rhombohedral Sr2CuSi (R3m) by r2SCAN+rVV10 -> cohesive energy 3.55 eV/atom, density 3.53 g/cm³
YMnTeO6 (C2/c) by r2SCAN+U -> Neel temperature 3.7 K, mean field temperature 7.1 K, Curie Weiss temperature 1.4 K
monoclinic ZrTi3Au4Al4 (C2/m) by PET-OMat-S (machine-learned potential) -> volume 17.0 Å³/atom
tetragonal NbV3 (P4/nmm) by DFT (PBEsol) -> bulk modulus 191 GPa
cubic strontium metaniobate (SrNb2O6) (Fm-3m) by r2SCAN+rVV10 -> volume 13.7 Å³/atom; vs lab value: SrNb2O6 (P21/c): volume 13.18 Å³/atom (diffraction)
monoclinic Lu15ScO24 (C2) by r2SCAN meta-GGA -> distance to the next valence band 0.00 eV
tetragonal CdZnTe2(100) [zincblende (110)]/chalcopyrite AgInTe2(110) heterojunction by r2SCAN+rVV10 with HSE06 band edges (remark: not checked against measurements) -> valence offset (film less substrate) -0.18 eV, conduction offset (film less substrate) 0.56 eV
Hf2InC MAX phase (P63/mmc), electrons by r2SCAN with spin–orbit coupling (remark: The undoped crystal's own electrons and holes change the coefficient by 10 μV/K or more up to 10²¹ per cm³ at 300 K, up to 10²¹ at 600 K and up to 10²¹ at 900 K, and the second set's often at heavier doping and lower temperature too. Those values, of which some even have their sign reversed, hang on the overlap, and on giving electrons and holes the same relaxation time. r2SCAN can close a real gap) -> Seebeck coefficient at 300 K (doping 1e+18 per cm³) 1 μV/K, Seebeck coefficient at 300 K (doping 1e+19 per cm³) 1 μV/K, Seebeck coefficient at 300 K (doping 1e+20 per cm³) 1 μV/K, Seebeck coefficient at 300 K (doping 1e+21 per cm³) 2 μV/K
tetragonal CaLa5S8 (I-4) by r2SCAN+rVV10 -> bulk modulus 76 GPa
monoclinic MgGa4O7 (C2/c), at 1.5 gigapascals by r2SCAN meta-GGA -> volume 12.1 Å³/atom
tetragonal La2RhAu3Zn4 (P-4m2) by r2SCAN meta-GGA -> field gradient Vzz (La) -1.45 ×10²¹ V/m², field gradient's asymmetry (La) 0.70, quadrupole coupling size (La) 7.22 MHz, highest NQR line (La) 1.47 MHz, field gradient Vzz (Rh) 3.16 ×10²¹ V/m², field gradient's asymmetry (Rh) 0.00
Rb2CuAuBr6 (I4/mmm) by HSE06 hybrid DFT -> calculated band gap 1.28 eV
rhombohedral YScBiSe (R3m) by r2SCAN+rVV10 -> cohesive energy 4.84 eV/atom, density 6.88 g/cm³, formation energy with spin-orbit coupling -1.379 eV/atom
monoclinic BaCo3O6(010) surface (C2/m), terminated by CoO2 over BaCoO2 by r2SCAN+U -> filled surface states above valence top 0.37 eV, empty surface states below conduction bottom 0.27 eV, tensile surface stress averaged over directions -1.1 N/m
KTe (Pbam), on the lattice of RbTe by B3LYP -> calculated smallest direct gap 1.952 eV
tetragonal MnNi15Zn4 (P4/mmm) by r2SCAN meta-GGA -> field gradient Vzz (Mn) -0.31 ×10²¹ V/m², field gradient's asymmetry (Mn) 0.00, quadrupole coupling size (Mn) 2.44 MHz, highest NQR line (Mn) 0.732 MHz
monoclinic K2Fe(HPO4)(H2PO4)F2 (P2_1) by r2SCAN+U -> mean spins with what they induce (Fe) 5 μB
melt-quenched amorphous Al2O3-SiO2-TiO2 (molar ratio 37:38.4:24.7) by r2SCAN+rVV10 (remark: a learned potential made the glass) -> density 3.028 g/cm³, Young's modulus 113.593 GPa, mean coordination of the cations 4.459, mean bond length 1.781 Å, formation energy -3.129 eV/atom
orthorhombic LaSnSb (Cmcm) by r2SCAN+rVV10 -> colour CIELAB (L*) 81, colour CIELAB (a*) -2, colour CIELAB (b*) 6, colour CIELAB (C*) 6
tetragonal K2BaPtO4 (I-4m2), biaxially strained by -2% in the (001) plane by r2SCAN meta-GGA -> volume 16.9 Å³/atom
LaCrAsO (P4/nmm) by r2SCAN meta-GGA -> permittivity at 633 nm (ε1) 7.4, permittivity at 633 nm (ε2) 4.9
tetragonal InGaAs2(100) [zincblende (110)]/monoclinic As2Te3(201) by r2SCAN+rVV10 -> work of separation 0.31 J/m², shortest distance across 3.00 Å, interface dipole 0.36 eV
rhombohedral Ca7Cd4Sb4Te5 (R-3m) by G0W0 with spin-orbit coupling -> calculated band gap 1.36 eV
monoclinic zirconium triselenide (ZrSe3) (P2_1/m), biaxially strained by +3% in the (001) plane by r2SCAN+D3(BJ) -> lowest optical phonon at the zone centre (negative if imaginary) 49.97 cm⁻¹
monoclinic Ta2W2Cu (C2/m) by HSE06 hybrid DFT (remark: without LO-TO splitting) -> top optical phonon 181 cm-1
Sr3LaMn2W2O12 (P1), at 300 K by r2SCAN+U -> median free path (heat carriers) 37 nm, median speed (heat carriers) 2.8 km/s, median lifetime (heat carriers) 11 ps
monoclinic TiCo2Ni6 (C2/m) by r2SCAN meta-GGA -> magnetisation 0.74 T, spin polarisation at Fermi level -45 %
monoclinic KNb13O33 (C2/m) by r2SCAN meta-GGA -> field gradient Vzz (K) 4.40 ×10²¹ V/m², field gradient's asymmetry (K) 0.06, quadrupole coupling size (K) 6.42 MHz, highest NQR line (K) 3.21 MHz
ZnNiGeO4 (P4122), at 300 K by r2SCAN+U -> cubic forces at classical thermal displacements percent of harmonic 14, four phonon percent of heat carrying phonons scattering 3, tunnelling percent of conductivity 2
Mn8Co10NiPd (I4/mmm), -2.4% biaxial strain in the (001) plane by DFT (PBEsol) -> volume 11.0 Å³/atom
beta-Fe2O(PO4) by HSE06 hybrid DFT -> net moment 0.00 μB/atom
orthorhombic MgNiGa (Imma) by r2SCAN meta-GGA -> interband ε2 (3 eV) 15, interband ε2 (5 eV) 7.5